First-principles data

SrLaPd2Sb2 in P63/mmc
functional: r2SCAN+rVV10
energy above the convex hull: 8 meV/atom
E_coh per atom: 4.58 eV per atom
density of states at the Fermi energy: 0.28 per eV per atom
bare Sommerfeld coefficient: 3.96 mJ/(mol K²)
volumetric mass density: 7.24 g cm⁻³
ΔHf (incl. SOC): -1.136 eV per atom

Sr2CuIO6 in I4/m
functional: r2SCAN
energy above the convex hull: 73 meV/atom
E_coh per atom: 4.25 eV per atom
density of states at the Fermi energy: 0.10 per eV per atom
bare Sommerfeld coefficient: 2.4 mJ/(mol K²)
volumetric mass density: 5.96 g cm⁻³
ΔHf (incl. SOC): -1.665 eV per atom

CrRuZn2 in P4mm
functional: r2SCAN
energy above the convex hull: 118 meV/atom
E_coh per atom: 3.18 eV per atom
density of states at the Fermi energy: 0.16 per eV per atom
bare Sommerfeld coefficient: 1.48 mJ/(mol K²)
volumetric mass density: 8.74 g cm⁻³

LiPd2Sn in Fm-3m
functional: r2SCAN
energy above the convex hull: 0.0 meV/atom
E_coh per atom: 3.90 eV per atom
density of states at the Fermi energy: 0.37 per eV per atom
bare Sommerfeld coefficient: 3.52 mJ/(mol K²)
volumetric mass density: 9.02 g cm⁻³
ΔHf (incl. SOC): -0.637 eV per atom

MoTe2 in C2/m
functional: r2SCAN+rVV10
energy above the convex hull: 17 meV/atom
E_coh per atom: 3.96 eV per atom
density of states at the Fermi energy: 0.24 per eV per atom
bare Sommerfeld coefficient: 1.65 mJ/(mol K²)
volumetric mass density: 7.41 g cm⁻³
ΔHf (incl. SOC): -0.286 eV per atom
measured: MoTe2 (2H (α), P63/mmc): density = 7.8 g/cm³; MoTe2 (P21/m): formation enthalpy = -84 kJ/mol, or -0.2902 eV/atom (powder, 298.15 K, quoted from O'Hare and Hope); MoTe2 (P63/mmc): cohesive energy = 4.05 eV per atom (heats of formation)

Y2ScNi9 in R-3m
functional: r2SCAN
energy above the convex hull: 47 meV/atom
E_coh per atom: 4.84 eV per atom
density of states at the Fermi energy: 0.71 per eV per atom
bare Sommerfeld coefficient: 20.0 mJ/(mol K²)
volumetric mass density: 7.56 g cm⁻³

Sc3CuAl3Sn2 in P-62m
functional: r2SCAN
energy above the convex hull: 41 meV/atom
E_coh per atom: 4.23 eV per atom
density of states at the Fermi energy: 0.46 per eV per atom
bare Sommerfeld coefficient: 9.72 mJ/(mol K²)
volumetric mass density: 4.93 g cm⁻³
ΔHf (incl. SOC): -0.530 eV per atom

Sr5In2Ga in Pbam
functional: r2SCAN
energy above the convex hull: 66 meV/atom
E_coh per atom: 2.46 eV per atom
density of states at the Fermi energy: 0.52 per eV per atom
bare Sommerfeld coefficient: 9.84 mJ/(mol K²)
volumetric mass density: 4.17 g cm⁻³

LaRhZnIn3 in Pmma
functional: r2SCAN
energy above the convex hull: 0.0 meV/atom
E_coh per atom: 3.62 eV per atom
density of states at the Fermi energy: 0.34 per eV per atom
bare Sommerfeld coefficient: 4.80 mJ/(mol K²)
volumetric mass density: 8.19 g cm⁻³

Ta2C in Pbcn
functional: r2SCAN
energy above the convex hull: 51 meV/atom
E_coh per atom: 8.49 eV per atom
density of states at the Fermi energy: 0.28 per eV per atom
bare Sommerfeld coefficient: 1.95 mJ/(mol K²)
volumetric mass density: 15.02 g cm⁻³
ΔHf (incl. SOC): -0.659 eV per atom
measured: Ta2C (P-3m1): density = 15.04 g/cm³ (X-ray), formation enthalpy = -197.5 kJ/mol (298 K); Ta2C (hexagonal): cohesive energy = 8.58 eV per atom (atomization energy from thermochemical data at 298 K)

Zr3Bi in P2_1/m
functional: r2SCAN
energy above the convex hull: 55 meV/atom
E_coh per atom: 5.11 eV per atom
density of states at the Fermi energy: 0.83 per eV per atom
bare Sommerfeld coefficient: 7.84 mJ/(mol K²)
volumetric mass density: 8.31 g cm⁻³
ΔHf (incl. SOC): -0.247 eV per atom

ordered ZnGa1.5Al3.5 in P2/m
functional: r2SCAN
energy above the convex hull: 114 meV/atom
E_coh per atom: 2.94 eV per atom
density of states at the Fermi energy: 0.33 per eV per atom
bare Sommerfeld coefficient: 4.74 mJ/(mol K²)
volumetric mass density: 4.41 g cm⁻³

EuAu2Al2 in P4/nmm
functional: r2SCAN
energy above the convex hull: 0.0 meV/atom
E_coh per atom: 3.98 eV per atom
density of states at the Fermi energy: 0.64 per eV per atom
bare Sommerfeld coefficient: 7.60 mJ/(mol K²)
volumetric mass density: 9.69 g cm⁻³
ΔHf (incl. SOC): -0.769 eV per atom

La2Rh4AuSn3 in P-4m2
functional: r2SCAN
energy above the convex hull: 65 meV/atom
E_coh per atom: 5.01 eV per atom
density of states at the Fermi energy: 0.50 per eV per atom
bare Sommerfeld coefficient: 11.9 mJ/(mol K²)
volumetric mass density: 9.61 g cm⁻³
ΔHf (incl. SOC): -0.729 eV per atom

Y5In2Sn in I4/mcm
functional: r2SCAN
energy above the convex hull: 38 meV/atom
E_coh per atom: 4.20 eV per atom
density of states at the Fermi energy: 0.77 per eV per atom
bare Sommerfeld coefficient: 14.48 mJ/(mol K²)
volumetric mass density: 5.70 g cm⁻³
ΔHf (incl. SOC): -0.625 eV per atom

Ba3Pd3Zn2 in Cmcm
functional: r2SCAN
energy above the convex hull: 34 meV/atom
E_coh per atom: 3.19 eV per atom
density of states at the Fermi energy: 0.42 per eV per atom
bare Sommerfeld coefficient: 7.84 mJ/(mol K²)
volumetric mass density: 6.76 g cm⁻³